In experiments on TlFe2S3 (Cmcm), the volume is 22.03 Å³/atom (diffraction).
Task: estimate the PBE result for picotpaulite (TlFe2S3).
Answer: V/N 22 A^3/atom

Q: What does r²SCAN give for Zn4Ge3Mo3O16 [Pmc2_1, no. 26]?
A: The V/N is 11 A^3/atom.

Q: What does r²SCAN give for AuBe2N [P3m1, no. 156]?
A: The V/N is 10 A^3/atom.

In the lab, Te (P3121) shows a volume of 33.99 Å³/atom (diffraction).
Q: What does PBE give for Te [I4/mmm, no. 139]?
A: The V/N is 32 A^3/atom.

Q: What does r2SCAN+rVV10 give for LaTaON2 [I2_12_12_1, no. 24]?
A: The V/N is 13 A^3/atom.

Task: estimate the r2SCAN+rVV10 result for BePO3F [P21].
Answer: V/N 11 A^3/atom

Task: estimate the r2SCAN+rVV10 result for Li2Hg3PbBi4 [P4mm, no. 99].
Answer: V/N 26 A^3/atom

Task: estimate the r2SCAN+rVV10 result for BeHPO4·6H2O [P1, no. 1].
Answer: V/N 8 A^3/atom

Q: What does r2SCAN+rVV10 give for Cs3Sn2H4F7 [C2/m, no. 12]?
A: The V/N is 23 A^3/atom.

Q: What does r²SCAN give for MnCoB [Fmmm, no. 69]?
A: The V/N is 9 A^3/atom.

Q: What does r2SCAN+rVV10 give for Cs3Cd2I2Br5 [I4/mmm]?
A: The V/N is 37 A^3/atom.

Q: What does r2SCAN+rVV10 give for Tl2Zn3Te4 [C222, no. 21]?
A: The V/N is 29 A^3/atom.

Q: What does r²SCAN give for ordered Cd0.5Mg0.5S0.75Te0.25 [Pmmm, no. 47] (at 8 GPa)?
A: The V/N is 19 A^3/atom.

Q: What does r²SCAN give for ordered Mn3Ga0.5Al0.5C [P4/mmm, no. 123]?
A: The V/N is 12 A^3/atom.

Q: What does PET-OMAD-S (machine-learned potential) give for Ti3SiRu4 [Im-3m]?
A: The V/N is 14 A^3/atom.

Experiment gives Sn (Fd-3m) a volume of 34.19 Å³/atom (diffraction).
Q: What does r²SCAN give for alpha-Sn [Fd-3m]?
A: The V/N is 35 A^3/atom.

Task: estimate the r2SCAN+rVV10 result for Sn3Se2Br2 [P2_1/m, no. 11].
Answer: V/N 30 A^3/atom

Measurements on V (Im-3m) at ambient pressure find a volume of 13.88 Å³/atom (diffraction).
Q: What does r²SCAN give for V [Im-3m] (at 12 GPa)?
A: The V/N is 13 A^3/atom.

As measured, NaFeF4 (P21/c) has a volume of 12.99 Å³/atom (diffraction).
Task: estimate the r2SCAN+U result for NaFeF4 [I4_1md, no. 109].
Answer: V/N 13 A^3/atom

Task: estimate the PET-OMAD-S (machine-learned potential) result for Sr2SeO [P4/mmm, no. 123].
Answer: V/N 24 A^3/atom

Task: estimate the r²SCAN result for Ba3CuIrO6 [C2/c, no. 15].
Answer: V/N 16 A^3/atom

Measurements on ZnV2O6 (C2) find a volume of 11.07 Å³/atom (diffraction).
Task: estimate the r²SCAN result for ZnV2O6 [Pm, no. 6].
Answer: V/N 13 A^3/atom

Q: What does r2SCAN+U give for KCoF4 [Cmcm, no. 63]?
A: The V/N is 17 A^3/atom.

Q: What does r²SCAN give for Sc2Ni [Pnma]?
A: The V/N is 19 A^3/atom.

Q: What does r2SCAN+rVV10 give for K3Sc3Zr2O10 [Cm, no. 8]?
A: The V/N is 15 A^3/atom.

In experiments on ZrO2 (P42/nmc), the volume is 11.16 Å³/atom (diffraction).
Task: estimate the PBE result for ZrO2 [P42/nmc].
Answer: V/N 12 A^3/atom

Q: What does r²SCAN give for TcMnAs [Pnma]?
A: The V/N is 15 A^3/atom.

Task: estimate the r²SCAN result for MgPdGa2 [Cmcm, no. 63].
Answer: V/N 17 A^3/atom

In experiments on BaTe (Fm-3m), the volume is 42.62 Å³/atom (diffraction).
Q: What does r²SCAN give for BaTe [Pm-3m, no. 221]?
A: The V/N is 38 A^3/atom.

Experimentally, NbRu2Al (Fm-3m) has a volume of 14.43 Å³/atom (diffraction).
Q: What does LDA give for Heusler NbRu2Al?
A: The V/N is 14 A^3/atom.

When TiAl2 (Cmmm) is measured, the volume is 16.09 Å³/atom (diffraction).
Task: estimate the PBEsol result for h-TiAl2.
Answer: V/N 16 A^3/atom

Q: What does r2SCAN+rVV10 give for NaBaRh4As4 [Cmmm]?
A: The V/N is 20 A^3/atom.